Simulation summary

When InAl4As5 (Imm2) is calculated with r2SCAN+rVV10, the density is 4.19 g/cm3, the ΔE vs. competing phases is 6 meV per atom and the E_coh is 3.85 eV per atom.
When H4NI phase III is calculated with PET-MAD-S 1.6+D3(BJ) (machine-learned potential), the enthalpy of formation is -0.6 eV per atom. Experiment gives H4NI (Fm-3m) a formation enthalpy of -201.4 kJ/mol, or -0.3479 eV/atom (298 K).
We ran r2SCAN+U on NaNiIrO4 (Imma) and found that its size of the spin moment per nickel atom with spin-orbit interaction included is 1.58 μB and its size of the spin moment per iridium atom with spin-orbit interaction included is 0.74 μB.
We ran DFT-r2SCAN on Pa2AlC2 (Pnma) and found that its density is 10.41 g/cm3, its ΔE vs. competing phases is 164 meV per atom, its E_coh is 6.66 eV per atom and its N(EF) is 0.74 per eV per atom.
We ran HSE06+D3 on germanium disulfide (GeS2) (P21/c) and found that its cell volume per atom is 23 Å³ per atom. Experimentally, GeS2 (I-42d) has a volume of 22.88 Å³/atom (diffraction).
When a Se vacancy in GaPSeS3 (P1) is calculated with DFT-HSE06, the (2+/1+) CTL above the VBM is 0.59 eV, the (2+/1+) CTL below the CBM is 2.54 eV, the (1+/0) CTL above the VBM is 0.89 eV, the donor ionization energy (1+/0) is 2.25 eV, the acceptor ionization energy (0/1−) is 2.15 eV and the (0/1−) CTL below the CBM is 0.99 eV.
When W2IrRh (P4/mmm) is calculated with HSEsol, the Debye temperature derived from elastic moduli is 453.1 K.
We ran DFT-r2SCAN on amorphous In0.14Ge0.49Se0.37 (remark: a learned potential made the glass) and found that its total dielectric constant (electronic + ionic) is 23.838.
We ran HSE06+SOC on electrons in AuSnAs (C2) and found that its Seebeck coefficient (1e+18 cm⁻³ doping, 600 K) is -78 uV/K, its Seebeck coefficient (1e+19 cm⁻³ doping, 600 K) is -247 uV/K, its Seebeck coefficient (1e+20 cm⁻³ doping, 600 K) is -205 uV/K and its Seebeck coefficient (1e+21 cm⁻³ doping, 600 K) is -77 uV/K.
When LiAg (I41/amd) is calculated with DFT-r2SCAN, the Ag 4d partial density of states at the Fermi level per eV per Ag atom is 0.032.
When ZnMnP2O7 (P-1) is calculated with r2SCAN+U, the electron effective mass along an axis tilted 14 degrees from [1−1−1] is 0.46 m_0, the electron effective mass at 9° from the a axis is 0.47 m_0 and the electron effective mass along an axis tilted 6 degrees from [01−1] is 0.49 m_0.
When the (101) facet of stannite-type CFTSe (Sn-terminated, with Se beneath) is calculated with DFT-r2SCAN, the WF is 4.4 eV.
When Cs2PdI2Br4 (I4/mmm) is calculated with r2SCAN+rVV10, the mean atoms-in-molecules (AIM) basin volume for Cs is 38.0 Å3, the mean atoms-in-molecules (AIM) basin volume for Pd is 16.5 Å3, the mean atoms-in-molecules (AIM) basin volume for I is 41.2 Å3 and the mean atoms-in-molecules (AIM) basin volume for Br is 35.0 Å3.
When YFe3Al9 (C2/m) is calculated with DFT-r2SCAN, the enthalpy of formation is -0.3 eV per atom.
When the (010) surface of Ru3CoNi2 (Cm) (5.2 Å film) is calculated with BEEF-vdW (remark: doubtful: it includes the strain energy of another functional's geometry), the specific surface energy is 2.7 J m-2.
We ran r2SCAN+rVV10 on amorphous Ge0.5Si0.11Te0.39 (remark: a learned potential made the glass) and found that its harmonic lattice specific heat CV at 500 K is 0.274 J/(g K) and its harmonic lattice specific heat CV at 600 K is 0.276 J/(g K).
When K2LuInO4 (P2/m) is calculated with r2SCAN+D3(BJ), the lowest q = 0 optical phonon frequency ν_opt (minus sign if imaginary) is 105.4 cm-1, the average ε∞ is 3.530 and the zero-frequency electronic refractive index (directional average) is 1.879.
We ran DFT-r2SCAN on Ti3Fe8Pt (P3m1) and found that its B0 is 154 GPa.
We ran r2SCAN+rVV10 on Fm-3m Au(111) on P6422 TaSi2(10-11) and found that its ideal work of separation is 2.78 J m-2, its shortest nearest-neighbor distance across the interface is 2.41 Å and its work function of the film minus that of the substrate is 0.578 eV.
When electrons in CaCl2·2H2O (Pbcn) is calculated with r2SCAN+SOC, the Seebeck coefficient (1e+18 cm⁻³ doping, 900 K) is -541 uV/K, the Seebeck coefficient (1e+19 cm⁻³ doping, 900 K) is -345 uV/K and the Seebeck coefficient (1e+20 cm⁻³ doping, 900 K) is -162 uV/K.
We ran DFT-r2SCAN on VFeCo2 (R-3m) and found that its V 3d partial density of states at the Fermi level per eV per V atom is 0.50, its Fe 3d partial density of states at the Fermi level per eV per Fe atom is 0.65 and its Co 3d partial density of states at the Fermi level per eV per Co atom is 0.81.
We ran DFT-r2SCAN on Mg3Ga5 (Cmcm) and found that its B0 is 56 GPa.
When Na2CoGa2O6 (C2/m) is calculated with r2SCAN+U, the per-atom electron population of the occupied O(2p) states is 5.0 and the VBM-referenced center of mass of the occupied O 2p partial DOS is -2.25 eV.
We ran DFT-r2SCAN on Ca2InSbO6 (C2/m) and found that its distance to the convex hull is 32 meV per atom, its E_coh is 5.02 eV per atom, its density is 5.42 g/cm3 and its ΔEf with SOC is -2.403 eV per atom.
When ThMn2Si2 (I4/mmm) (magnetic configuration: parallel) is calculated with DFT-HSE06, the theoretical VBM–CBM gap is 0.0 eV.
We ran DFT-r2SCAN on W5Ag (Cmmm) and found that its near-Fermi-level density of states (DOS, window half-width ≈ 0.4 eV) is 0.792 states/eV per atom.
We ran r2SCAN+rVV10 on FeZr6Cl15 (Im-3m) and found that its distance to the convex hull is 16 meV per atom, its E_coh is 4.76 eV per atom and its density is 3.58 g/cm3.
When Mn2ZrGe4O12 (P4/nbm) is calculated with r2SCAN+U and HSE06, the total (electronic + ionic) dielectric constant is 12.
When Sc3MgAg4 (P4/mmm) is calculated with DFT-r2SCAN, the enthalpy of formation is -0.3 eV per atom.
When NbSi2 on Ge(110) is calculated with DFT-r2SCAN, the interface energy per unit area is 1.28 J m-2.
We ran r2SCAN+rVV10 shifted to the HSE06 gap on Ba2SrSnS4 (Imma) and found that its refractive index in the long-wavelength limit is 2.43, its clamped-ion dielectric permittivity ε(∞) is 5.90, its real refractive index (589 nm) is 2.62, its optical anisotropy Δn in the long-wavelength limit is 0.028, its Δn(589 nm) is 0.033 and its threshold energy for direct absorption of 1 per micrometer is 2.78 eV.
We ran Boltzmann equation in r2SCAN on Cu2ZnSiSeS3 (Cm) and found that its fractional contribution of intermode tunnelling to κph at room temperature from the phonon Boltzmann equation in r2SCAN is 1.75 %, its r2SCAN Boltzmann-transport lattice thermal conductivity anisotropy (highest/lowest direction) at room temperature is 1.15, its minimum over directions of the lattice thermal conductivity κl at room temperature from r2SCAN Boltzmann transport is 6.38 W m⁻¹ K⁻¹, its average frequency-normalised phonon linewidth at room temperature (Boltzmann transport, r2SCAN) is 2.47 % and its Tr(κL)/3 (r2SCAN, T = 300 K) is 6.72 W m⁻¹ K⁻¹.